[r²SCAN] Fe3Ni7 (#12): net spin moment = 1.42 μ_B/atom; vs experiment: Fe0.3Ni0.7 (alloy, Fm-3m): saturation moment per atom = 1.26 μB (magnetisation)
[HSE06] Ni5Co2Sn (#139): density of electronic states g(E) within roughly 0.2 eV on either side of the Fermi level = 0.374 states/eV per atom, spin polarisation of the electronic states near the Fermi level = -35.58 %, maximum local spin moment = 2.224 μB
[r2SCAN + SOC] AgZn2InS4 (#121): intrinsic Seebeck coefficient at 900 K with DOS scattering = -816 μV/K
[r²SCAN] CsK2NbO4 (#121): occupation n_5p per Cs atom = 5.9, mean energy of the filled cesium 5p states measured from the valence band edge = -6.84 eV, occupation n_3p per K atom = 6.0, mean energy of the filled potassium 3p states measured from the valence band edge = -11.47 eV, occupation n_4d per Nb atom = 2.8, mean energy of the filled niobium 4d states measured from the valence band edge = -2.07 eV
[r2SCAN-L] TaMnPd6 (#123), at a pressure of 10 GPa: density of electronic states g(E) within roughly 0.2 eV on either side of the Fermi level = 0.268 states/eV per atom, spin polarisation of the electronic states near the Fermi level = 28.95 %, maximum local spin moment = 4.033 μB
[r²SCAN] 4H-SiC, B-vacancy pair (B_Si–v_Si) (remark: B_Si–v_Si(+1) can rearrange into a lower defect; B_Si–v_Si(0) can rearrange into a lower defect; B_Si–v_Si can rearrange into a lower defect; at or just beyond a band edge in HSE06): donor level (+1/0) above Ev = -0.28 eV
[HSE06] CaB2C2 (#140): computed band-gap energy = 1.00 eV
[r2SCAN + SOC] Mg2Nb2O7 (#12), electrons as charge carriers: peak thermoelectric power factor per relaxation time at 300 K = 6.3 ×10¹⁰ W/(m K² s), peak thermoelectric power factor per relaxation time at 600 K = 12 ×10¹⁰ W/(m K² s), peak thermoelectric power factor per relaxation time at 900 K = 15 ×10¹⁰ W/(m K² s)
[r²SCAN] Cd3Zn2STe4 (Cm): wavenumber of the lowest-lying optical phonon at the Brillouin zone centre (negative if imaginary) = 33.00 1/cm
[HSE06 with spin-orbit coupling] TlAgPb2Te2 (P3m1): offset of the lowest direct bandgap above the fundamental bandgap (HSE06 hybrid functional with spin–orbit interaction) = 0.24 eV, HSE06 energy gap without minus with spin-orbit interaction = -0.44 eV, non-SOC HSE06 bandgap = 0.00 eV
[r2SCAN+rVV10] KSb (#14): electron effective mass me* along the b direction = 0.39 mₑ, effective mass of electrons at an angle of 5° to the normal of the (100) plane = 0.51 mₑ, effective mass of electrons at an angle of 5° to the crystallographic c axis = 0.71 mₑ
[r2SCAN with HSE06's shift] Al0.57Ta0.34Si0.09O1.89 glass (remark: a learned potential made the glass): computed Tauc gap energy ET = 5.041 eV, refractive index n at λ = 633 nm = 1.810